Rn has no positive atomic electron affinity: its atomic anion is unbound.

Th has an atomic electron affinity of 0.61 eV.

The element U has an atomic electron affinity of 0.31 eV.